DFT results

r²SCAN+rVV10 run on C₃₅H₂₄N₂O₁₄Rh₂ [P1̄] finished: nearest-neighbour H–C distance = 1.08 angstrom, nearest-neighbour C–O distance = 1.16 angstrom, nearest-neighbour N–C distance = 1.34 angstrom, nearest-neighbour C–C distance = 1.38 angstrom, nearest-neighbour Rh–O distance = 2.03 angstrom
PBEsol run on SrHgGeSe₄ [Ama2], at 1 gigapascals finished: volume = 26.6 Å^3/atom [expt.: SrHgGeSe4 (Ama2) at ambient pressure: volume = 27.61 Å³/atom (293 K, diffraction)]
r2SCAN run on TaNb₄Se₂S₂ [C2/m] finished: real permittivity ε′ at 633 nm = 2.3, dielectric loss factor ε″ at 633 nm wavelength = 20
LDA run on Fe₃CoMn₂ [P4/mmm] finished: density of states within about 0.2 eV of the Fermi energy = 1.566 states/eV per atom, maximum site-projected spin moment = 0.000 μ_B
r²SCAN + SOC run on aluminum trifluoride [P4/mbm], free holes finished: Seebeck coefficient S at T = 600 K and doping concentration 1e+18 cm⁻³ = 818 μV/K, Seebeck coefficient S at T = 600 K and doping concentration 1e+19 cm⁻³ = 620 μV/K, Seebeck coefficient S at T = 600 K and doping concentration 1e+20 cm⁻³ = 421 μV/K, Seebeck coefficient S at T = 600 K and doping concentration 1e+21 cm⁻³ = 224 μV/K
r2SCAN run on Cr₉Ru₄ [R3̄m] finished: Cr 3d partial density of states at the Fermi level per eV per Cr atom = 0.94, Ru 4d partial density of states at the Fermi level per eV per Ru atom = 0.96
HSE06 run on MnSc6O12 [R-3] finished: largest sphere-integrated Mn moment magnitude = 2.68 μ_B, largest sphere-integrated O moment magnitude = 0.47 μ_B
r2SCAN run on Ta₂FeGa₃ [P6₃/mmc] finished: σ_abs/V for a small spherical nanoparticle in water at λ = 400–700 nm = 12 μm²/μm³, σ_abs/V for a small spherical nanoparticle in water at λ = 700–1350 nm = 4.9 μm²/μm³
N12 run on B₂Al₄P₅As [P3m1], biaxially strained by +1.5% in the (0001) plane finished: lowest ω_opt(Γ) (< 0 if imaginary) = 60.78 cm⁻¹
r2SCAN run on Ag₄In₃Sn₂Sb [P3m1] (remark: doubtful) finished: c-axis lattice parameter = 13.51 angstrom
WC run on MgSr2Al7 [P-4m2] (remark: doubtful) finished: density of states within about 0.2 eV of the Fermi energy = 0.267 states/eV per atom
r2SCAN run on ScMg8Pt6 [R-3] finished: volume = 18.6 Å^3/atom